Li3GeF7 (Cm) was studied in r²SCAN, where its calculated band gap equals 6.5 eV.
CaHf2Zn9 (R-3m) was studied in r²SCAN, where its compression modulus equals 97 GPa.
RuRhPt2 (P4mm) was studied in r²SCAN, where its average interband contribution to Im(ε) in the 800–2500 nm range equals 115.
Within r²SCAN, TaCu (P4/nmm) is found to have a density of states at the Fermi level with spin-orbit coupling of 0.78 per eV per atom and a cohesive energy with SOC of 5.65 eV per atom.
Within r2SCAN+rVV10, a neutral vacant Sn site in Ga4SnSb2Te (I-42m) (Sn-rich) (remark: ends as Ga on Sn's site beside a vacancy of Ga) is found to have an E_form of 1.7 eV.
Within r2SCAN+rVV10 with HSE06 band edges, a film of fcc Ag(110) on tetragonal CdAs2(110) (remark: this method failed a lab check: a barrier's change between two metals on one substrate) is found to have a Schottky barrier Φ_n of 0.21 eV and a Schottky barrier Φ_p of 0.70 eV.
MgZrPd (P31m) was studied in PBEsol, where its density of states N(E) averaged over approximately E_F ± 0.4 eV equals 0.857 states/eV per atom.
Within r2SCAN with HSE06 band edges, interstitial H in 4H-SiC (P63mc) (in the growth that favours it most) is found to have a formation energy with the Fermi level at midgap of 2.92 eV.
A two-dimensional crystal of NbCrS5 (P21/m) (2 layers thick) was studied in HSE06, where its density of states N(E) averaged over approximately E_F ± 0.2 eV equals 0.178 states/eV per atom, its electron spin polarization in an energy window around E_F equals 43.38 % and its largest local spin magnetic moment μ_spin equals 2.860 μ_B.
Within r²SCAN, LaAl2C2 (P-3m1) is found to have an electronic density of states at the Fermi level N(E_F) of 0.22 per eV per atom.
YTaGe (P4/nmm) was studied in r²SCAN, where its second-order elastic constant C11 equals 172 GPa, its second-order elastic constant C12 equals 127 GPa, its second-order elastic constant C13 equals 57.5 GPa, its second-order elastic constant C33 equals 189 GPa, its second-order elastic constant C44 equals 70.7 GPa and its second-order elastic constant C66 equals 120 GPa.
D019 V3Sn (P63/mmc) was studied in HISS, where its mean atomic volume equals 15 Å³ per atom. Experimentally, V3Sn (P63/mmc) has a volume of 15.99 Å³/atom (diffraction).
Within r²SCAN, La2NiCu3Sb4 (P-4m2) is found to have a Bader partial charge averaged over La sites of 1.55 e, a Bader partial charge averaged over Ni sites of -0.37 e, a Bader partial charge averaged over Cu sites of -0.19 e and a Bader partial charge averaged over Sb sites of -0.54 e.
Within PET-OMAD-S (machine-learned potential), Ba2SrAs2 (P-3m1) (+1.5% biaxial strain in the (0001) plane) is found to have an E(ε) − E(0) of 3.282 meV per atom and an average in-plane stress (σ_xx + σ_yy)/2 (tensile > 0) of 0.986 GPa.
Cs2Ga2As2O (C2/m) was studied in HSE06, where its calculated E_g^dir equals 1.80 eV and its calculated band-gap energy (incl. SOC) equals 1.65 eV.
Within r²SCAN, MgGeP (P-3m1) is found to have a magnitude of the Ge quadrupole coupling constant of 4.05 MHz, a highest NQR transition frequency for Ge of 0.674 MHz, a V_zz(P) of 8.83 ×10²¹ V/m² and an EFG asymmetry (P) of 0.00.
Within HSE06, the (110) face of ordered GeSe0.75S0.25 (Pmn21) (Se termination above Ge, from the bulk band edges) is found to have a surface ionization potential of 4.9 eV.
HoPt2In (P63/mmc) was studied in r²SCAN (remark: 4f levels left out), where its calculated band-gap energy (incl. SOC) equals 0.00 eV.
NbVF6 (P-1) was studied in r2SCAN+U, where its electron DOS effective mass equals 14 mₑ, its effective DOS N_c (T = 300 K) equals 1.3e+21 per cm³, its spacing of the two lowest conduction bands in the spin channel of the CBM equals 0.00 eV, its ΔE from CBM to opposite-spin CBM equals 0.55 eV, its hole effective mass equals 6.0 mₑ and its m_dh* equals 5.8 mₑ.
Within r2SCAN+rVV10, Ti8NiHg3 (P4/mmm) is found to have a mean atomic volume of 17 Å³ per atom.
Hg3USe2F6 (C2/m) was studied in r2SCAN+rVV10, where its m_h* along a equals 1.9 mₑ, its m_h* along b equals 2.1 mₑ and its effective mass of holes along c* equals 6.1 mₑ.
AlGaN2(0001) with an YAg overlayer was studied in r2SCAN with HSE06 band edges (remark: this method failed its lab check), where its Schottky barrier Φ_n equals 0.06 eV and its Schottky barrier Φ_p equals 4.12 eV.
a film of Td-TaIrTe4(001) on hexagonal SrCuAs(10-12) was studied in r2SCAN+rVV10 with HSE06 band edges (remark: this method failed a lab check: a barrier's change between two metals on one substrate), where its Schottky barrier Φ_n equals 0.584 eV and its Schottky barrier Φ_p equals -0.0599 eV.
Sn2O3 (ditin trioxide) (R-3) was studied in GW (G₀W₀@r2SCAN), where its calculated band gap equals 4.0 eV.